Computed values

When the tin oxide SnO (space group Pca2_1, orthorhombic) is calculated with r2SCAN+rVV10, the calculated smallest direct gap is 2.366 eV. Measurements on SnO (P4/nmm) find a smallest direct gap of 2.5 eV.

We ran HISS+SOC on a (110) film of InP (about 10 Å thick, with Sb for the outermost P) and found that its calculated smallest direct gap is 1.331 eV.

We ran HSE06 on ordered Cs0.5Rb0.5HS (space group Pm, monoclinic) and found that its calculated smallest direct gap is 4.137 eV.

When Nb3TeCl7 (space group P3m1, trigonal) is calculated with HSE06+D3(BJ), the calculated smallest direct gap is 1.609 eV.

When ordered Mg0.2Zn0.8Se (space group I-4m2, tetragonal) (biaxially strained by -3% in the (001) plane) is calculated with HISS, the calculated smallest direct gap is 3.075 eV.

We ran AM05 on K3SbSe3 (space group R3m, rhombohedral) and found that its calculated smallest direct gap is 1.918 eV.

We ran HSE06 on ordered Ge0.25Si0.75C (space group P-4m2, tetragonal) (+3% strain applied along the [001] axis) and found that its calculated smallest direct gap is 2.474 eV.

We ran HSE06 on the hafnium tantalum tungsten oxide HfTa2WO10 (space group P4mm, tetragonal) and found that its calculated smallest direct gap is 3.265 eV.

When MgPb7SSe7 (space group P3m1, trigonal) is calculated with EV93 (remark: doubtful: the cells may differ in a second way, such as a distortion that only some of them made, so their differences needn't come from the stated change), the calculated smallest direct gap is 1.585 eV.

When CsClF (space group I4/mmm) is calculated with HSE06, the calculated smallest direct gap is 5.109 eV.

When the strontium nickel fluoride SrNiF6 (space group R-3, rhombohedral) is calculated with PBEsol+U, the calculated smallest direct gap is 2.352 eV.

We ran sX-LDA on ordered LiMg0.5Cd0.5Sb (space group P-4m2, tetragonal) (at the lattice parameters of Li2MgCdBi2) and found that its calculated smallest direct gap is 0.978 eV and its hole effective mass (harmonic mean over directions) is 0.174 mₑ.

When CdI2-type NiO2 (-0.8% strain applied along the [1-100] axis) is calculated with M06-SX, the calculated smallest direct gap is 3.356 eV.

We ran HSE06 on ScSiNO2 (space group Imma, orthorhombic) and found that its calculated smallest direct gap is 2.885 eV.

We ran HSE06 on the mercury molybdenum oxide HgMoO4 (space group C2/c, monoclinic) and found that its calculated smallest direct gap is 3.839 eV.

We ran HSE06@PBE on ordered In0.5Al0.5P (space group P-4m2, tetragonal) (+2% strain applied along the [001] axis) and found that its calculated smallest direct gap is 2.452 eV. In the lab, In0.5Al0.5P (alloy, F-43m) shows a smallest direct gap of 2.69 eV (film, 5 K).

When the indium copper sulfide InCu3S2 (space group C2/m, monoclinic) is calculated with PBEsol, the calculated smallest direct gap is 0.508 eV.

When As3AlN4 (space group R3m) is calculated with HSE06, the calculated smallest direct gap is 0.890 eV.

We ran PBE0 on the bismuth telluride Bi2Te3 (space group P-3m1, trigonal) (+2% (0001) biaxial strain, out-of-plane dimension fixed) and found that its calculated smallest direct gap is 1.625 eV. Experiment gives unstrained Bi2Te3 (R-3m) a smallest direct gap of 0.18 eV.

We ran r2SCAN0 on K3NbSeTe3 (space group R3m, rhombohedral) and found that its calculated smallest direct gap is 2.589 eV.

We ran HSE06 on AgCdAsO4 (space group I-4, tetragonal) (at the lattice parameters of AgZnAsO4) and found that its calculated smallest direct gap is 2.972 eV.

We ran M06 on MgZn2Te3 (space group P3m1) (on the lattice of MgCd2Te3) and found that its calculated smallest direct gap is 1.961 eV.

We ran r2SCANh on the lithium rhodium selenide LiRhSe2 (space group P-3m1, trigonal) (under 4 GPa pressure) and found that its calculated smallest direct gap is 1.382 eV.

When a (001) slab of RaPo (space group Fm-3m, cubic) (film thickness 14.6 Å) is calculated with r2SCAN, the calculated smallest direct gap is 2.096 eV.